First-principles data

compound & symmetry & functional & calculated band gap [eV] & measured \\
\hline
CdSc$_2$Te$_4$ & Fd$\bar{3}$m & r2SCAN+rVV10 & 0.1 & - \\
MoSe2 & P-6m2 & HSE06 & 1.6 & MoSe2 (P-6m2): optical gap = 1.64 eV (film, 1 layer, 12 K, micro-photoluminescence) \\